hexagonal Ga6IrTeSe [P-62m, hexagonal]; MACE-MPA-0 (machine-learned potential); mean atomic volume 20 A^3/atom
cubic intermetallic WRhNi4 [F-43m, cubic]; DFT-r2SCAN; mean atomic volume 12 A^3/atom
monoclinic lanthanum molybdenum carbide La2Mo2C3 [C2/m, monoclinic]; DFT-r2SCAN; mean atomic volume 17 A^3/atom
LaRuPN [P4/nmm]; DFT-r2SCAN; mean atomic volume 16 A^3/atom
tetragonal intermetallic Hf2TaNi [P4/mmm, tetragonal]; DFT-r2SCAN; mean atomic volume 18 A^3/atom
orthorhombic calcium copper rhodium oxide CaCuRhO4 [Imma, orthorhombic]; DFT-r2SCAN; mean atomic volume 12 A^3/atom
orthorhombic intermetallic Y3MgIn [Cmcm, orthorhombic]; DFT-r2SCAN; mean atomic volume 28 A^3/atom
VCrPt4 [Pmmm], -1.5% uniaxial strain along [010]; DFT-PBEsol; mean atomic volume 14 A^3/atom
monoclinic intermetallic Fe2Al3Ga [C2, monoclinic]; r2SCAN+rVV10; mean atomic volume 12 A^3/atom
tetragonal intermetallic HfTiCu3 [P4/nmm, tetragonal]; MACE-MPA-0 (machine-learned potential); mean atomic volume 15 A^3/atom
NbRuP [Pnma]; DFT-r2SCAN; mean atomic volume 14 A^3/atom
MgAg4Ga2 [Fddd]; DFT-r2SCAN; mean atomic volume 18 A^3/atom
hexagonal barium zinc antimonide BaZn3Sb3 [P6_3/m, hexagonal]; r2SCAN+rVV10; mean atomic volume 31 A^3/atom
monoclinic B4C [Cm, monoclinic]; r2SCAN+rVV10; mean atomic volume 7 A^3/atom
orthorhombic intermetallic Au8CuIn2 [Immm, orthorhombic]; DFT-r2SCAN; mean atomic volume 18 A^3/atom
orthorhombic rubidium sodium gold arsenide RbNaAuAs [Ama2, orthorhombic]; PET-OMAD-S (machine-learned potential); mean atomic volume 28 A^3/atom
trigonal GaAlNAs [P3m1, trigonal], at 9 GPa; LDA+SOC; mean atomic volume 15 A^3/atom
hexagonal TaV8Zn3Ga2C4 [P-6m2, hexagonal]; DFT-r2SCAN; mean atomic volume 12 A^3/atom
orthorhombic ZrTi3N4O2 [Amm2, orthorhombic]; DFT-r2SCAN; mean atomic volume 15 A^3/atom
orthorhombic calcium hafnium nitride CaHfN2 [Imma, orthorhombic], C2/m order; DFT-r2SCAN; mean atomic volume 13 A^3/atom
Ba2CuO2F2 [I4/mmm], at 2 GPa; DFT-r2SCAN; mean atomic volume 16 A^3/atom
orthorhombic PbCuAsS3 [Pmn2_1, orthorhombic]; OFR2; mean atomic volume 22 A^3/atom [experiment: volume = 22.44 Å³/atom (diffraction)]
Ni2ZrSnO6 [R3]; r2SCAN+U; mean atomic volume 11 A^3/atom
gamma-TiCu, +1.5% biaxial strain in the (110) plane; DFT-PBEsol; mean atomic volume 14 A^3/atom [experiment: unstrained TiCu (P4/nmm): volume = 14.22 Å³/atom (diffraction)]
NiAs-type MgTe [P63/mmc], +1% uniaxial strain along [1-100]; DFT-r2SCAN; mean atomic volume 26 A^3/atom [experiment: unstrained MgTe (P63mc): volume = 32.42 Å³/atom (diffraction)]
tetragonal calcium lanthanum nickel germanide CaLaNi4Ge4 [P4/mmm, tetragonal]; DFT-r2SCAN; mean atomic volume 17 A^3/atom
hexagonal radium sulfide RaS [P6_3/mmc, hexagonal]; DFT-PBEsol; mean atomic volume 34 A^3/atom
monoclinic iron indium iridium sulfide FeInIrS5 [P2/m, monoclinic]; r2SCAN+rVV10; mean atomic volume 19 A^3/atom
tetragonal antiperovskite Cr3AsN; DFT-r2SCAN; mean atomic volume 12 A^3/atom [experiment: volume = 11.59 Å³/atom (diffraction)]
orthorhombic CaSO [Imm2, orthorhombic]; MACE-MPA-0 (machine-learned potential) (remark: doubtful: it relaxed to a cell whose proportions differ from the given one's by over 8%); mean atomic volume 19 A^3/atom
hexagonal intermetallic PtCoAl [P-62m, hexagonal]; DFT-PBEsol; mean atomic volume 13 A^3/atom
Ba2CaSn2O7 [I4/mmm], at 10 GPa; DFT-PBEsol; mean atomic volume 14 A^3/atom